Computed values

Task: estimate the DFT (PBEsol) result for zinc(II) oxide (under 5 GPa pressure) (remark: without LO-TO splitting).
Answer: highest-frequency Γ mode without LO–TO splitting 556 1/cm
When ZnO (P63mc) is measured, the highest zone-centre phonon is 552 cm⁻¹ (the silent B1 mode, at 10 K, by inelastic neutron scattering, on a single crystal).

Q: What does DFT (LDA) give for MgZnTh2N4 (Pmc21)?
A: The ρ is 9.57 g cm⁻³.